Calculated properties

formula  symmetry  system  experimental value  theory  remark  result
Cu2Al3 in which Au and In respectively replace 1 of 8 Cu and 6 of 12 Al atoms  -  -  -  r2SCAN  it fails the test of stability  ΔV/V on formation from the elements -1.70 %; formation energy relative to the pure elements -0.0828 eV/atom; reaction energy for formation from competing phases 0.1177 eV/atom
Ru6CoNi3  P4mm, tetragonal  -2.4% (001) biaxial strain  -  PBEsol+DMFT  -  Sommerfeld parameter γ 45.90 mJ/(mol K²)
SrPdIn  Pbcm, orthorhombic  -  -  r2SCAN  -  energy above the convex hull 41 meV/atom; cohesive energy 3.44 eV per atom; total density of states (TDOS) at EF 0.44 per eV per atom; unenhanced Sommerfeld coefficient γ 3.09 mJ/(mol K²); ρ 6.67 g cm⁻³
Mg3MoN3  Cmcm  -  -  PBEsol+DMFT  -  Sommerfeld parameter γ 2.681 mJ/(mol K²)
mayenite electride (Ca6Al7O16)  -  -  volume 14.79 Å³/atom (diffraction)  r2SCAN  -  V(300 K) 15.03 A^3/atom; theoretical density at a temperature of 300 K 2.61 g cm⁻³; static bulk modulus B0 105 GPa; bulk modulus at 0 K 102 GPa; bulk modulus at room temperature 101 GPa; heat capacity at constant pressure (T = 300 K) 528 J/(mol K)
LaNiRhGaAs  P4/nmm, tetragonal  -  -  r2SCAN  -  energy above the convex hull 121 meV/atom; cohesive energy 4.86 eV per atom; total density of states (TDOS) at EF 0.80 per eV per atom; unenhanced Sommerfeld coefficient γ 9.45 mJ/(mol K²); ρ 8.25 g cm⁻³
Ag3Au3Zn10  P-62m, hexagonal  -  -  r2SCAN  -  energy above the convex hull 82 meV/atom; cohesive energy 2.16 eV per atom; total density of states (TDOS) at EF 0.18 per eV per atom; unenhanced Sommerfeld coefficient γ 6.9 mJ/(mol K²); ρ 10.16 g cm⁻³; formation energy with SOC -0.068 eV per atom
Ni3V5Te8  Pm, monoclinic  double counting: fixed, bands: pbesol, kelvin: 600  -  PBEsol+DMFT at 600 K with a fixed double counting  -  magnetic-ion share of the DMFT DOS at the gap edge where that share is smaller (0 if gapless or if a wide band sets the gap) 0.00 %; electronic heat capacity coefficient by DMFT 67 mJ/(mol K²)